{"formula": "SnMnCu2Se2S2", "sg": "C2, No. 5", "xc": "r2SCAN", "entropy of lattice vibrations at 50 K [J/(mol K)]": 40.8, "entropy of lattice vibrations at 100 K [J/(mol K)]": 107.2, "entropy of lattice vibrations at 200 K [J/(mol K)]": 212.8, "entropy of lattice vibrations at 298 K [J/(mol K)]": 284.8, "entropy of lattice vibrations at 600 K [J/(mol K)]": 420.0, "entropy of lattice vibrations at 1000 K [J/(mol K)]": 520.8}
{"formula": "rutile vanadium dioxide (VO2)", "case": "under an applied pressure of 10 GPa", "xc": "PBEsol+DMFT", "Sommerfeld coefficient γ [mJ/(mol K²)]": 17.133}
{"formula": "Sn3Co2Y3", "sg": "Cmcm, No. 63", "xc": "r2SCAN", "energy above the convex hull [meV atom⁻¹]": 81, "cohesive energy [eV/atom]": 4.51, "DOS at EF [per eV per atom]": 0.50, "Sommerfeld constant without mass enhancement [mJ/(mol K²)]": 9.52, "density [g/cm³]": 6.85, "formation energy per atom including spin-orbit coupling [eV/atom]": -0.560}
{"formula": "BiBa2Sb", "sg": "Amm2, No. 38", "xc": "r2SCAN+rVV10", "energy above the convex hull [meV atom⁻¹]": 73, "cohesive energy [eV/atom]": 3.55, "DOS at EF [per eV per atom]": 0.25, "Sommerfeld constant without mass enhancement [mJ/(mol K²)]": 2.40, "density [g/cm³]": 6.20, "formation energy per atom including spin-orbit coupling [eV/atom]": -1.107}
{"formula": "NbTiCaSrO6", "sg": "F-43m, No. 216", "xc": "r2SCAN+U", "energy above the convex hull [meV atom⁻¹]": 53, "DOS at EF [per eV per atom]": 0.22, "Sommerfeld constant without mass enhancement [mJ/(mol K²)]": 5.1, "density [g/cm³]": 4.90}
{"formula": "YIr2B", "sg": "P6222", "xc": "r2SCAN", "energy above the convex hull [meV atom⁻¹]": 101, "cohesive energy [eV/atom]": 6.89, "DOS at EF [per eV per atom]": 0.52, "Sommerfeld constant without mass enhancement [mJ/(mol K²)]": 4.88, "density [g/cm³]": 12.82, "formation energy per atom including spin-orbit coupling [eV/atom]": -0.734}
{"formula": "CuLu2O4", "sg": "I4/mmm, No. 139", "xc": "PBEsol+DMFT", "Sommerfeld coefficient γ [mJ/(mol K²)]": 3.703}
{"formula": "PdZrSi", "sg": "Pnma, No. 62", "xc": "PET-OMAD-S (machine-learned potential)", "lowest ω_opt(Γ) (< 0 if imaginary) [1/cm]": 112.9, "directionally averaged linear coefficient of thermal expansion (CTE) at 300 K [ppm/°C]": 8.825, "average Grüneisen parameter at 300 K": 1.764, "Cp at 300 K [J/(mol K)]": 68.85, "entropy at 298.15 K [J/(mol K)]": 84.48}
{"formula": "RhIr3", "case": "(111) thin film, about 9 Å thick, with zirconium in place of the outermost rhodium", "xc": "PBEsol+DMFT", "Sommerfeld coefficient γ [mJ/(mol K²)]": 6.844}
{"formula": "AgCuLa3", "sg": "Cmcm, No. 63", "xc": "r2SCAN", "energy above the convex hull [meV atom⁻¹]": 41, "cohesive energy [eV/atom]": 3.85, "DOS at EF [per eV per atom]": 0.89, "Sommerfeld constant without mass enhancement [mJ/(mol K²)]": 10.50, "density [g/cm³]": 6.81}
{"formula": "Al4InCuS8", "sg": "R3m, No. 160", "xc": "r2SCAN", "constant-volume heat capacity at 50 K [J/(mol K)]": 50, "constant-volume heat capacity at 100 K [J/(mol K)]": 146, "constant-volume heat capacity at 200 K [J/(mol K)]": 262, "constant-volume heat capacity at 298 K [J/(mol K)]": 304, "constant-volume heat capacity at 600 K [J/(mol K)]": 337, "constant-volume heat capacity at 1000 K [J/(mol K)]": 344}
{"formula": "Ir3Co4", "sg": "Immm", "xc": "PBEsol+DMFT", "Sommerfeld coefficient γ [mJ/(mol K²)]": 53.298}
{"formula": "CaBa2Te3", "sg": "P-3m1, No. 164", "xc": "PBEsol", "Cp at 300 K [J/(mol K)]": 149.58, "entropy at 298.15 K [J/(mol K)]": 282.66, "long-wavelength index of refraction (isotropic average)": 2.565}
{"formula": "Cu3Sn alloyed with Ag at 6 of 30 Cu positions and Zn at 1 of 10 Sn positions", "xc": "r2SCAN", "remark": "it fails the test of stability", "volume change relative to the constituent elements [%]": -7.13, "ΔfH [eV/atom]": 0.0210, "ΔE vs. competing phases [eV/atom]": 0.050}
{"formula": "TiRu", "sg": "R-3m, No. 166", "xc": "r2SCAN", "directionally averaged linear coefficient of thermal expansion (CTE) at 300 K [ppm/°C]": 6.106, "average Grüneisen parameter at 300 K": 1.616, "Cp at 300 K [J/(mol K)]": 46.00, "entropy at 298.15 K [J/(mol K)]": 51.78}
{"formula": "TiP4", "sg": "C2/c", "xc": "PBEsol+DMFT", "Sommerfeld coefficient γ [mJ/(mol K²)]": 9.375}
{"formula": "Ag2CaO4", "sg": "I41/a, No. 88", "xc": "r2SCAN, harmonic", "vibrational entropy S_vib at 298 K (r2SCAN) [J/(mol K)]": 143.5, "r2SCAN frequency of the highest-lying Γ phonon before the LO-TO correction [1/cm]": 609, "largest imaginary phonon frequency (r2SCAN, given as negative, 0 if none) [1/cm]": 0, "r2SCAN-calculated lowest optical vibrational frequency at Γ (minus sign for imaginary modes) [1/cm]": 131, "phonon DOS centroid (r2SCAN) [1/cm]": 332, "zero-point energy (r2SCAN) [meV atom⁻¹]": 61.7}
{"formula": "Pt2MgBa3O9", "sg": "P63/mmc, No. 194", "xc": "r2SCAN", "energy above the convex hull [meV atom⁻¹]": 0.0, "cohesive energy [eV/atom]": 4.97, "DOS at EF [per eV per atom]": 0.40, "Sommerfeld constant without mass enhancement [mJ/(mol K²)]": 14.2, "density [g/cm³]": 7.76, "formation energy per atom including spin-orbit coupling [eV/atom]": -2.012}
{"formula": "PdFeAs6", "sg": "C2/m, No. 12", "xc": "r2SCAN", "energy above the convex hull [meV atom⁻¹]": 0.0, "cohesive energy [eV/atom]": 3.46, "DOS at EF [per eV per atom]": 0.014, "Sommerfeld constant without mass enhancement [mJ/(mol K²)]": 0.24, "density [g/cm³]": 6.84}
{"formula": "Sc2FePt", "sg": "P4/mmm", "case": "(110) surface, 4.5 Å film", "xc": "PBEsol+DMFT", "Sommerfeld coefficient γ [mJ/(mol K²)]": 7.800}
{"formula": "SnAu2MgBa", "sg": "I-4m2, No. 119", "xc": "r2SCAN", "energy above the convex hull [meV atom⁻¹]": 57, "cohesive energy [eV/atom]": 3.44, "DOS at EF [per eV per atom]": 0.43, "Sommerfeld constant without mass enhancement [mJ/(mol K²)]": 5.10, "density [g/cm³]": 8.76, "formation energy per atom including spin-orbit coupling [eV/atom]": -0.684}
{"formula": "Sr3NbAs4", "sg": "Pnma", "xc": "r2SCAN+rVV10", "energy above the convex hull [meV atom⁻¹]": 89, "cohesive energy [eV/atom]": 4.19, "DOS at EF [per eV per atom]": 0.11, "Sommerfeld constant without mass enhancement [mJ/(mol K²)]": 2.00, "density [g/cm³]": 4.87}
{"formula": "Y3ZrP4", "sg": "Cmmm", "xc": "r2SCAN", "energy above the convex hull [meV atom⁻¹]": 12, "cohesive energy [eV/atom]": 5.73, "DOS at EF [per eV per atom]": 0.21, "Sommerfeld constant without mass enhancement [mJ/(mol K²)]": 3.84, "density [g/cm³]": 4.64}
{"formula": "cubic SrVO3", "sg": "Pm-3m", "case": "+4.5% shear strain between [110] and [001]", "xc": "PBEsol+DMFT", "Sommerfeld coefficient γ [mJ/(mol K²)]": 7.875, "observed": "SrVO3 (Pm-3m): Sommerfeld coefficient = 8.2 mJ/(mol K²) (from about 0.5 to 20 K, by heat-pulse calorimetry, on a polycrystal)"}
{"formula": "Au5Pt2La4", "sg": "P2/m, No. 10", "xc": "r2SCAN", "energy above the convex hull [meV atom⁻¹]": 28, "cohesive energy [eV/atom]": 4.99, "DOS at EF [per eV per atom]": 0.64, "Sommerfeld constant without mass enhancement [mJ/(mol K²)]": 16.6, "density [g/cm³]": 11.8, "formation energy per atom including spin-orbit coupling [eV/atom]": -0.961}
{"formula": "ordered Hf0.25Ti0.75O2", "sg": "P-1, No. 2", "xc": "r2SCAN", "constant-volume heat capacity at 50 K [J/(mol K)]": 5.1, "constant-volume heat capacity at 100 K [J/(mol K)]": 18.0, "constant-volume heat capacity at 200 K [J/(mol K)]": 41.1, "constant-volume heat capacity at 298 K [J/(mol K)]": 54.6, "constant-volume heat capacity at 600 K [J/(mol K)]": 68.4, "constant-volume heat capacity at 1000 K [J/(mol K)]": 72.3}
{"formula": "TaMnMg2O6", "sg": "P1, No. 1", "xc": "r2SCAN+U", "entropy of lattice vibrations at 50 K [J/(mol K)]": 6, "entropy of lattice vibrations at 100 K [J/(mol K)]": 31, "entropy of lattice vibrations at 200 K [J/(mol K)]": 101, "entropy of lattice vibrations at 298 K [J/(mol K)]": 167, "entropy of lattice vibrations at 600 K [J/(mol K)]": 315, "entropy of lattice vibrations at 1000 K [J/(mol K)]": 436}
{"formula": "VTiGe", "sg": "P4/nmm, No. 129", "case": "under +3.6% shear between [001] and [110]", "xc": "PBEsol+DMFT", "Sommerfeld coefficient γ [mJ/(mol K²)]": 5.670}
{"formula": "Ni3Co2", "sg": "R-3m, No. 166", "xc": "r2SCAN", "energy above the convex hull [meV atom⁻¹]": 26, "cohesive energy [eV/atom]": 4.68, "DOS at EF [per eV per atom]": 0.97, "Sommerfeld constant without mass enhancement [mJ/(mol K²)]": 11.45, "density [g/cm³]": 9.22, "observed": "Co0.4Ni0.6 (alloy, Fm-3m): density = 9 g/cm³ (film, electrodeposited)"}
{"formula": "ScMgAl2", "sg": "P4/mmm", "xc": "r2SCAN", "energy above the convex hull [meV atom⁻¹]": 38, "cohesive energy [eV/atom]": 3.59, "DOS at EF [per eV per atom]": 0.30, "Sommerfeld constant without mass enhancement [mJ/(mol K²)]": 2.80, "density [g/cm³]": 2.75}
{"formula": "Th3BSe2", "sg": "C2/m", "xc": "r2SCAN+rVV10", "energy above the convex hull [meV atom⁻¹]": 0.0, "cohesive energy [eV/atom]": 6.49, "DOS at EF [per eV per atom]": 0.38, "Sommerfeld constant without mass enhancement [mJ/(mol K²)]": 5.40, "density [g/cm³]": 9.55, "formation energy per atom including spin-orbit coupling [eV/atom]": -1.361}
{"formula": "Ca2Ag3Au", "sg": "Cm", "xc": "r2SCAN", "energy above the convex hull [meV atom⁻¹]": 21, "cohesive energy [eV/atom]": 3.12, "DOS at EF [per eV per atom]": 0.33, "Sommerfeld constant without mass enhancement [mJ/(mol K²)]": 4.68, "density [g/cm³]": 7.30, "formation energy per atom including spin-orbit coupling [eV/atom]": -0.420}